Ti2AuBe2 in P4/mbm by r²SCAN -> volume 13.2 Å³/atom
B3N in P-4m2 by r²SCAN -> volume 6.7 Å³/atom
C15 YAl2 by PET-OMAD-S (machine-learned potential) -> volume 19.8 Å³/atom
Cd(OH)F in Pmn21 by r²SCAN -> volume 11.5 Å³/atom
Fe3O3(AsO4) in R3m by r2SCAN+U -> volume 12.1 Å³/atom
2H-AgInO2 in P63/mmc by LDA -> volume 14.1 Å³/atom; vs expt.: AgInO2 (R-3m): volume 14.63 Å³/atom (diffraction)
KAgBr2 in P4/mmm by GGA-PBEsol -> volume 28.0 Å³/atom
cesium lithium telluride CsLiTe in Pmma by r2SCAN+rVV10 -> volume 40.4 Å³/atom
O3-NaScO2 in R-3m by HSE06 -> volume 11.7 Å³/atom; vs expt.: volume 11.77 Å³/atom (diffraction)
Hg3SnSe2F6 in P-3m1 by r2SCAN+rVV10 -> volume 19.8 Å³/atom
ZnGaPS in R3m by r2SCAN+rVV10 -> volume 19.8 Å³/atom
Cs-Nb-Sn compound CsNb3Sn5 in P6/mmm by r²SCAN -> volume 31.0 Å³/atom
manganese iron chromium sulfide Mn3FeCrS5 in C2221 by r2SCAN+rVV10 -> volume 20.2 Å³/atom
fcc Cu by r2SCAN+rVV10 -> volume 11.4 Å³/atom; vs expt.: volume 11.81 Å³/atom (diffraction)
molybdenum phosphide MoP in P-6m2, -1% uniaxial strain along [11-20] by GGA-PBEsol -> volume 14.1 Å³/atom; vs expt.: unstrained MoP (P-6m2): volume 14.35 Å³/atom (diffraction)
rock salt BaTe in Fm-3m, -0.75% uniaxial strain along [110] by MACE-MPA-0 (machine-learned potential) -> volume 44.3 Å³/atom; vs expt.: unstrained BaTe (Fm-3m): volume 42.62 Å³/atom (diffraction)
rock-salt BaO in Fm-3m by PBE+D3 -> volume 22.0 Å³/atom
SnTaS2 in P63/mmc by vdW-DF-cx -> volume 20.5 Å³/atom; vs expt.: volume 20.49 Å³/atom (diffraction)
strontium aluminum silicide SrAlSi in P-6m2 by PBE+D3(BJ) -> volume 24.1 Å³/atom
GeCl2 in P41212 by rev-vdW-DF2 -> volume 28.4 Å³/atom
Na-Ag compound NaAg2 in Fd-3m by SevenNet-0 (machine-learned potential) -> volume 21.7 Å³/atom; vs expt.: volume 20.72 Å³/atom (diffraction)
rubidium lithium thallium chloride Rb2LiTl2Cl5 in P4/m by r2SCAN+rVV10 -> volume 27.3 Å³/atom
GaAl2InN4 in I-42m by PET-MAD-S 1.6 (machine-learned potential) -> volume 11.8 Å³/atom
LiZnP in F-43m by LDA -> volume 14.7 Å³/atom; vs expt.: volume 16.08 Å³/atom (diffraction)